- K4Ru2OCl10 (tetragonal, I4/mmm, 34 atoms per cell, single crystal, X-ray diffraction): volume of the unit cell (lab-measured) 854.4 Å³
- CaCO3 (R-3c, hexagonal axes, Z = 6, diffraction): volume of the unit cell (lab-measured) 367.8 Å³
- Ag2Se (P212121, 12 atoms per cell, powder X-ray diffraction): volume of the unit cell (lab-measured) 239.1 Å³
- Lu4Ir7Ge6 (U4Re7Si6 type, Im-3m, Z = 2): volume of the unit cell (lab-measured) 563.2 Å³
- Zn4B6SeO12 (I-43m, Z = 2, 100 K, diffraction): volume of the unit cell (lab-measured) 453.1 Å³
- Zr (hcp, P63/mmc, 2 atoms per cell, 298 K): volume of the unit cell (lab-measured) 46.38 Å³
- BaZrO3 (cubic perovskite, Pm-3m, 5 atoms per cell, single crystal XRD): volume of the unit cell (lab-measured) 73.03 Å³
- KNdPdO3 (C2/m, Z = 4, 294 K, diffraction): volume of the unit cell (lab-measured) 370.9 Å³